DFT results

At the r2SCAN meta-GGA level, stannic oxide (SnO2) in Pbcn shows a V(300 K) of 12.10 Å^3/atom, a density at 300 K of 6.89 g/cm³, a static bulk modulus of 194 GPa, a bulk modulus (0 K) of 190 GPa, a bulk modulus (300 K) of 189 GPa and an isobaric heat capacity at 300 K of 55.8 J/(mol K). Experimentally, SnO2 (P42/mnm) has a volume of 11.91 Å³/atom (diffraction). Experimentally, SnO2 (cassiterite, P42/mnm) has a heat capacity of 52.6 J/(mol K) (298.15 K). Experimentally, SnO2 (rutile, P42/mnm) has a bulk modulus of 212.31 GPa (298 K, adiabatic, Hill average from single-crystal constants, ultrasonic pulse). Experimentally, SnO2 (tetragonal, hexagonal or orthorhombic) has a density of 6.95 g/cm³.
According to r2SCAN meta-GGA, alpha-zirconium monosilicide (ZrSi) has a V(300 K) of 17.82 Å^3/atom, a density at 300 K of 5.56 g/cm³, a static bulk modulus of 148 GPa, a bulk modulus (0 K) of 146 GPa, a bulk modulus (300 K) of 144 GPa and an isobaric heat capacity at 300 K of 44.6 J/(mol K). In experiments on it, the volume is 17.41 Å³/atom (diffraction) and the density is 5.69 g/cm³ (B27, calculated from X-ray cell).
According to r2SCAN meta-GGA, BaPd in Cmcm has a V(300 K) of 31.11 Å^3/atom, a density at 300 K of 6.51 g/cm³, a static bulk modulus of 33 GPa, a bulk modulus (0 K) of 32 GPa, a bulk modulus (300 K) of 31 GPa and an isobaric heat capacity at 300 K of 50.6 J/(mol K).
According to r2SCAN meta-GGA, post-titanite CaGe2O5 has a V(300 K) of 10.97 Å^3/atom, a density at 300 K of 5.02 g/cm³, a static bulk modulus of 162 GPa, a bulk modulus (0 K) of 157 GPa, a bulk modulus (300 K) of 155 GPa and an isobaric heat capacity at 300 K of 145.6 J/(mol K). When CaGe2O5 (P1) is measured, the volume is 11.28 Å³/atom (diffraction). When CaGe2O5 (phase not stated) is measured, the density is 4.86 g/cm³.